* KH3Cu2P2O8F2 (C2/m), neutral O-site vacancy (site 1 of 3), 36 atoms/cell: r2SCAN total spin moment per cell 2 μB, largest atomic spin magnetic moment 0.736 μB
* AuCu6Pt3 (P21/m): r2SCAN maximum ρλ over the transport axes 13.9 ×10⁻¹⁶ Ω m²
* Ga2Cd3Cl8 (C2/m): r2SCAN+rVV10 V/N 27.3 Å3/atom
* Zn4Au5Ti (Pmmm): r2SCAN elastic stiffness C11 152 GPa, elastic stiffness C12 134 GPa, elastic stiffness C13 129 GPa, elastic stiffness C22 146 GPa, elastic stiffness C23 133 GPa, elastic stiffness C33 153 GPa
* RuMgO4 (Pnc2), (001) slab, terminated by 2 O over Ru: r2SCAN WF 5.73 eV
* In2Rh3V (P4/mmm): r2SCAN with spin–orbit coupling orbital moment of V for c-axis magnetisation 0.012 μB
* GaTaOs2 (Fm-3m), gap: HSE06: PBEsol, with independent particles thickness giving an optical density (OD) of 3 at a wavelength of 193 nm 36 nm, real part of the film's complex refractive index at 193 nm 1.77, optical constant k of the film at 193 nm 2.89
* Ba3Ga2As4 (C2/m): r2SCAN+rVV10 elastic stiffness C11 44.9 GPa, elastic stiffness C12 25.5 GPa, elastic stiffness C13 23.7 GPa, elastic stiffness C22 70.1 GPa, elastic stiffness C23 13.3 GPa, elastic stiffness C33 86.7 GPa
* InCuY (P-62m), neutral Y-site vacancy, Y-rich conditions: r2SCAN formation energy E_f 3.13 eV
* HgCu2SiSe4 (I-42m), -3% biaxial strain parallel to (001): HISS+SOC V/N 21.9 Å3/atom
* BiRh8La3 (R3m): r2SCAN Vzz(Bi) -4.68 ×10²¹ V/m², electric field gradient asymmetry η at the bismuth nucleus 0.00, Bi quadrupolar coupling magnitude 47.8 MHz, highest nuclear quadrupole resonance frequency of bismuth 7.96 MHz
* AlxGa1−xN (x = 0.5)–In0.0625Al0.375Ga0.5625N heterointerface, strained to GaN (0001): HSE06 with spin–orbit coupling (remark: this method failed a lab check: barrier for holes) hole barrier from Al0.5Ga0.5N into In0.0625Al0.375Ga0.5625N -0.130 eV
* Ru4ZrTi3 (Pmmm): PBEsol density of electronic states g(E) within roughly 0.2 eV on either side of the Fermi level 0.280 states/eV per atom, Voigt–Reuss–Hill shear modulus 105.0 GPa, Young's modulus (Voigt–Reuss–Hill average) 272.0 GPa, ν_VRH 0.296, longitudinal wave speed cL in a polycrystal 6.364 km s⁻¹, vt (polycrystal) 3.426 km s⁻¹
* SrSi on an AlGaAs2(001) substrate: r2SCAN interface energy -0.56 J/m^2
* Zr2Ni9In (P4/mmm): r2SCAN average QTAIM charge of Zr 1.57 e, average QTAIM charge of Ni -0.41 e, average QTAIM charge of In 0.54 e
* VNbO5 (Pnma), Nb 3d core-level photoemission, reference: niobium, in space group 229: r2SCAN EB measured from E_VBM 204.97 eV, XPS chemical shift 2.67 eV, initial-state contribution to the core-level shift 0.99 eV, core-hole screening contribution to the binding energy shift 1.69 eV
* RuFe3Ca2Ge4 (P1), (-112) slab: r2SCAN surface energy per unit area 1.13 J/m^2
* BeZn3Se4 (I-42m), Se-on-Zn antisite defect, defect at 4d (0, 0.5, 0.25), synthesis conditions under which it forms most readily: r2SCAN with HSE06 band edges (remark: further charges may be stable) defect formation energy of the +2 charge state for EF at the valence band edge 0.99 eV, defect formation energy of the +1 charge state for EF at the valence band edge 1.22 eV, defect formation energy of the 0 charge state for EF at the valence band edge 1.93 eV, defect formation energy of the -1 charge state for EF at the valence band edge 3.89 eV, defect formation energy of the -2 charge state for EF at the valence band edge 5.91 eV
* KInSe2 (I-42d): HSE06 calculated band gap Eg 2.26 eV; vs measured: KInSe2 (C2/c): optical gap 2.71 eV (at an unstated temperature, from a Tauc plot of absorption, on a film)
* NiAl2O4 (Cm): r2SCAN+U rigidity modulus 110 GPa, modulus of elasticity 283 GPa, Poisson's ratio (μ) 0.29, ρ_calc 4.49 g/cm^3, bulk modulus 221 GPa, AU 0.48; vs measured: NiAl2O4 (Fd-3m): density 4.45 g/cm³ (293 K)
* Am3CeO8 (R-3m): r2SCAN total DOS at the Fermi energy calculated with SOC 0.63 per eV per atom
* interface between Ag(001) and wurtzite-type ZnO(10−10): r2SCAN+rVV10 with HSE06 band edges n-type Schottky barrier height 0.28 eV; vs measured: Ag on ZnO: Schottky barrier for electrons 0.736 eV (MBE film on sapphire, I-V)
* MoSr4O6 (C2/c), (11-1) slab, terminated by Sr2O2 over Sr, from the bulk band edges: r2SCAN+U CBM depth below vacuum 0.93 eV
* Cu2CaS2 (P-3m1): r2SCAN with spin–orbit coupling σ/τ at zero doping and T = 900 K 0.00029 ×10¹⁸ per Ω m s